First-principles data

1. Ba3AlSnF5 (R3m): r²SCAN calculated energy band gap 1.01 eV
2. MnC3S (C2/m): r2SCAN+rVV10 calculated energy band gap 0.00 eV
3. BaGaSnH (P3m1): HSE06@PBE (remark: doubtful: the step to a band edge, which was taken from another method's bands, may not hold here) calculated energy band gap 0.72 eV
4. RbCuO (Pnma): HSE06 calculated energy band gap 2.41 eV
5. CuScOS (P4/nmm): HSE06 calculated energy band gap 2.66 eV
6. B2NAs (P-4m2), ε = +3% along [110], all other strain components zero: r²SCAN (remark: doubtful: the gap is so narrow that the bands may be crossed or inverted) calculated energy band gap 0.07 eV
7. PdPt2Cl6 (C2/m): HSE06 calculated energy band gap 1.99 eV
8. LuInO3 (R3c): HSE06 calculated energy band gap 4.09 eV
9. YAuGe (P63mc): GGA-PBEsol calculated energy band gap 0.00 eV; vs experiment: band gap = 0 eV (a metal, no gap)
10. AlTiC2 (R-3m): r²SCAN calculated energy band gap 0.00 eV
11. K7Li6Be6(PF6)F24 (R3): r2SCAN+rVV10 calculated energy band gap 6.96 eV
12. CsSr2Cl5 (Imm2): HSE06 calculated energy band gap 6.11 eV
13. Rb2CuInBr6 (Fm-3m): HSEsol calculated energy band gap 0.56 eV
14. double perovskite Ba2TmNbO6: GGA-PBE (remark: 4f levels left out) calculated energy band gap 3.04 eV
15. wurtzite gallium(III) nitride, under an applied pressure of 12 GPa: GW (G0W0@PBE) calculated energy band gap 3.55 eV; vs experiment: GaN (hexagonal, P63mc) at ambient pressure: band gap = 3.36 eV (300 K)
16. U3O5F2 (C2/m): r²SCAN calculated energy band gap 0.26 eV
17. Gd3AlO6 (Cmc21): r²SCAN calculated energy band gap 4.44 eV
18. CdBeSSe (P3m1): LDA calculated energy band gap 1.82 eV
19. InAlO3 (R3c), (11-20) surface, 10.3 Å film: GGA-PBE calculated energy band gap 1.88 eV
20. Li4CaN2 (I41/amd): HSE06 calculated energy band gap 2.25 eV
21. Ba2PdO3 (Immm): HSE06 calculated energy band gap 1.71 eV
22. SrPb2Sn (P3m1): r²SCAN calculated energy band gap 0.00 eV
23. Lu2BiOF7 (Cm): HSE06 calculated energy band gap 6.60 eV
24. SrMg2Rh2 (I4/mmm): r²SCAN calculated energy band gap 0.00 eV
25. AgY2PSe2 (P-3m1): HSE06 calculated energy band gap 1.18 eV
26. A-type praseodymium sesquioxide (P-3m1): HSE06 (remark: 4f levels left out) calculated energy band gap 5.24 eV; vs experiment: band gap = 3.5 eV (optical spectra)
27. AgAuI2 (P42/m): HSE06 calculated energy band gap 3.53 eV
28. lead metaantimonate (P-31m): HSEsol calculated energy band gap 3.40 eV; vs experiment: optical gap = 3.54 eV (taking the edge as indirect, at an unstated temperature, by diffuse reflectance, on a powder)
29. Np2CoSb3 (P4mm): r²SCAN calculated energy band gap 0.00 eV
30. cubic potassium calcium trifluoride: HSE06 calculated energy band gap 8.33 eV; vs experiment: KCaF3 (Pnma): band gap = 10.86 eV
31. Sr2MnRuO6 (I4/m): r²SCAN calculated energy band gap 0.00 eV
32. RuSb2Te (P-1): HSE06 calculated energy band gap 0.57 eV; vs experiment: RuSb2Te (skutterudite, Im-3): band gap = 1.2 eV